With GGA-PBEsol, we obtain for BiPtBa in P6<sub>3</sub>/mmc, #194 (wavelength: 633, thickness: 10) an average C<sub>abs</sub>/V of a small sphere in water (λ = 400–700 nm) of 20.3 μm² per μm³, an average C<sub>abs</sub>/V of a small sphere in water (λ = 700–1350 nm) of 5.2 μm² per μm³ and a ⟨ε<sub>2</sub>^inter⟩ (λ = 800–2500 nm) of 15.8.
Calculations on cadmium selenide in Fm-3m, #225 with MS2 (remark: doubtful: it includes the strain energy of another functional's geometry) yield a formation energy per atom of -0.5 eV per atom. In experiments on CdSe (P63mc), the formation enthalpy is -140 kJ/mol (298 K, thermochemical tables).